Measured properties

MnH18C6N2Cl4 (P21/c, 62 atoms per cell, 295 K, diffraction) by measurement -> volume of the conventional unit cell 693 Å³
LuGeAu (P63mc, Z = 2, diffraction) by measurement -> volume of the conventional unit cell 118.1 Å³
Cd3Nd (probably Fe3Al type (D0_3), Fm-3m, 16 atoms per cell, originally reported as B32 structure) by measurement -> volume of the conventional unit cell 370.5 Å³
LaCo2 (Fd-3m, 24 atoms per cell) by measurement -> volume of the conventional unit cell 413.3 Å³
Cs2Mo2O7 (P21/c, Z = 2, 293 K, diffraction) by measurement -> volume of the conventional unit cell 426.6 Å³
Ni3Se4 (Fd-3m, 56 atoms per cell, X-ray diffraction) by measurement -> volume of the conventional unit cell 982.1 Å³
LaCoGe3 (tetragonal BaNiSn3 type, I4mm, Z = 2, 300 K, powder X-ray diffraction) by measurement -> volume of the conventional unit cell 186.9 Å³
AgC3O2N4H3 (P-1, 26 atoms per cell, 293 K, diffraction) by measurement -> volume of the conventional unit cell 277.9 Å³
CeMoClO4 (Pc, Z = 4, 297 K, diffraction) by measurement -> volume of the conventional unit cell 439.9 Å³
BaCu8As4 (I4/m, 26 atoms per cell, diffraction) by measurement -> volume of the conventional unit cell 433.8 Å³
Zr(MoO4)2 (high-temperature, P-31c, 66 atoms per cell, X-ray diffraction) by measurement -> volume of the conventional unit cell 1042 Å³
Eu(CoAs)2 (I4/mmm, 10 atoms per cell, single crystal, 295 K, single-crystal XRD) by measurement -> volume of the conventional unit cell 172.8 Å³
ErGeBiO5 (Pbca, 64 atoms per cell, diffraction) by measurement -> volume of the conventional unit cell 887 Å³
NbAl3 (tetragonal, I4/mmm, Z = 4) by measurement -> volume of the conventional unit cell 254.3 Å³
Na6Mg2C4SO16 (Fd-3m, 232 atoms per cell, diffraction) by measurement -> volume of the conventional unit cell 2703 Å³
Ba3Zr2S7 (I4/mmm, 24 atoms per cell, 295 K) by measurement -> volume of the conventional unit cell 637.1 Å³